Simulation summary

Ta2MoRh (space group Fm-3m); DFT-r2SCAN; volume per atom 16.2 Å³ per atom
ordered LiBr0.2Cl0.8 (space group I4/m, tetragonal); DFT-PBE; net magnetic moment μ 0.00 μ_B/atom
ordered GaSb0.25As0.75 (space group P-43m, cubic); SCAN; computed band gap E_g 0.18 eV [lab value: GaSb0.25As0.75 (alloy, F-43m): band gap = 1.08 eV (film, 300 K, photoemission)]
EuSF (space group P4/nmm, tetragonal); r2SCAN, with faces that a learned potential relaxed and DFT didn't; formation energy of a 5 nm nanoparticle from MLIP-relaxed slabs (no DFT relaxation) -2.783 eV per atom
TlCu2O2 (space group Imma, orthorhombic); DFT-r2SCAN; mass density 8.04 g/cm³; E_compound − E_competing phases -18 meV per atom; atomization energy per atom 3.78 eV per atom
rock-salt HfN; optB88-vdW; volume per atom 11.7 Å³ per atom [lab value: volume = 11.53 Å³/atom (diffraction)]
LiLu2SbO6 (space group R3, rhombohedral); DFT-HSE06; computed minimum direct band gap 5.46 eV; mass density 7.41 g/cm³; E_compound − E_competing phases 51 meV per atom
Th3RhIr2Sn3 (space group P-6m2, hexagonal); DFT-r2SCAN; mass density 12.13 g/cm³; E_compound − E_competing phases 184 meV per atom; atomization energy per atom 6.02 eV per atom; density of states at the Fermi energy 0.51 per eV per atom